First-principles data

| crystal | space group | functional | bulk modulus [GPa] | experiment |
|---|---|---|---|---|
| orthorhombic FePd3Ag | No. 63 | EAM (force field) | 172 | - |
| orthorhombic V3GeC | No. 63 | DFT-r2SCAN | 212 | - |
| cubic YbTe (ytterbium telluride) | No. 225 | DFT-r2SCAN | 42 | bulk modulus 46 GPa (powder, high-pressure X-ray diffraction) |
| monoclinic Ca2MoRe2O12 | No. 15 | DFT-r2SCAN | 42 | - |
| Rh2CuGe | Fm-3m | DFT-r2SCAN | 226 | - |
| monoclinic ordered Sc3AsTe0.5Se1.5 | No. 12 | DFT-r2SCAN | 81 | - |
| tetragonal Pd6GaSn | No. 123 | DFT-r2SCAN | 171 | - |
| orthorhombic Ra11Bi10 | No. 71 | r2SCAN+rVV10 | 27 | - |
| triclinic C13H15NO2 | No. 2 | r2SCAN+rVV10 | 14 | - |
| rhombohedral CuCo3S8 | No. 148 | DFT-r2SCAN | 109 | - |
| LiAlO2 | I-42d | DFT-r2SCAN | 103 | - |
| orthorhombic Sr4GeTe2 | No. 62 | r2SCAN+rVV10 | 31 | - |
| tetragonal ScRhPdGa | No. 119 | DFT-r2SCAN | 161 | - |
| orthorhombic WMn2B2 | No. 38 | DFT-r2SCAN | 226 | - |
| tetragonal Ti6Sn2O | No. 139 | DFT-r2SCAN | 132 | - |
| orthorhombic BaTa2Si4O14 | No. 35 | DFT-r2SCAN | 122 | - |
| cubic CaAg2Sn | No. 225 | DFT-r2SCAN | 64 | - |
| orthorhombic Mg3PdSn | No. 51 | DFT-r2SCAN | 58 | - |
| orthorhombic LaY2Ru | No. 63 | DFT-r2SCAN | 44 | - |
| triclinic GaPOSe3 | No. 1 | MACE-MPA-0 (machine-learned potential) | 22 | - |
| LiTeO2Br | P21/m | DFT-r2SCAN | 42 | - |
| monoclinic ordered Sc2Se2.5S0.5 | No. 12 | r2SCAN+rVV10 | 54 | - |
| rhombohedral Cs6SeI4 | No. 167 | r2SCAN+rVV10 | 9 | - |
| orthorhombic Ca2HgSb2 | No. 36 | r2SCAN+rVV10 | 41 | - |